Calculated properties

| formula | space group | system | method | average volume per atom [Å³ per atom] | experiment |
|---|---|---|---|---|---|
| CoAl₅ | Pmmm | - | PBEsol | 14.3 | - |
| Ra₃CoN₃ | P6₃/m | - | r2SCAN | 25.0 | - |
| Sr₈Ca₂La | C2/m | - | r2SCAN | 52.5 | - |
| Ba₇Ca₂Mn₃V₂O₂₀ | R-3m | - | r2SCAN+U | 14.9 | - |
| Pd₈SbTe₂ | C2/m | - | r2SCAN | 17.2 | - |
| GeSn₆C | R3m | - | MACE-MPA-0 (machine-learned potential) | 29.5 | - |
| LaBiAl2O6 | Cmc21 | - | r2SCAN | 11.0 | - |
| ThPdPH | P-6m2 | - | r2SCAN | 15.6 | - |
| Ga2Al5P7 | R3m | - | PBEsol | 20.4 | - |
| Ti2Ta5Nb | I4/mmm | - | TM | 17.6 | - |
| CsLiIn₄Bi₂ | P3m1 | - | PBEsol | 32.3 | - |
| HfZrZn₄ | Immm | - | PBEsol | 16.4 | - |
| LaGaN | R-3m | - | r2SCAN | 19.3 | - |
| Cd₅SSe₃Te | R3m | - | PBEsol | 28.5 | - |
| rhombohedral LaGaO₃ | - | +1.2% equibiaxial strain in (0001) | PBEsol | 11.9 | unstrained LaGaO3 (R-3c): volume 11.91 Å³/atom (diffraction) |
| xanthiosite (Ni₃(AsO₄)₂) | P2₁/c | - | r2SCAN+U | 10.8 | volume 10.79 Å³/atom (diffraction) |
| KPuGeO₅ | C2/c | - | r2SCAN | 15.5 | - |
| MgHfRh₂ | P4/mmm | - | r2SCAN | 16.0 | - |
| AgTa₂F₁₂ | P-1 | - | r2SCAN+rVV10 | 13.9 | volume 14.84 Å³/atom (diffraction) |
| MgHg₃S₄ | P-43m | - | PBEsol | 24.7 | - |
| Mg2Al2S3Te2 | P-3m1 | at 4.5 GPa | rVV10 | 22.5 | - |
| SnSO₄ | P2₁/c | - | r2SCAN | 15.2 | SnSO4 (Pnma): volume 13.87 Å³/atom (diffraction) |
| Re₂O₅(SO₄)₂ | Pba2 | - | r2SCAN+rVV10 | 13.9 | volume 14.13 Å³/atom (153 K, diffraction) |
| Mg₆PdPt₂ | P-3m1 | - | r2SCAN | 17.1 | - |